Simulation summary

[HSE06 hybrid DFT] MgTi2O2(PO4)2 (space group P21/c): theoretical smallest direct gap = 5.27 eV, crystallographic density Dx = 3.26 g/cc, energy above the convex hull of competing phases = -6 meV atom⁻¹; vs experiment: band gap = 3.37 eV (powder, diffuse reflectance)
[HSE06 hybrid DFT] Ag2BiF5 (space group Pnma): theoretical smallest direct gap = 4.55 eV, theoretical band gap including spin-orbit coupling = 4.06 eV, theoretical minimum vertical band gap in the presence of SOC = 4.06 eV
[r²SCANh] CuSiO3·H2O (space group R-3): theoretical smallest direct gap = 3.44 eV; vs experiment: band gap = 3.8 eV (rhombohedral dioptase, hexahydrate, powder, 300 K, UV-VIS reflectance)
[HSE06 hybrid DFT] NaLiNi(PO4)F (space group P21/c): theoretical smallest direct gap = 5.95 eV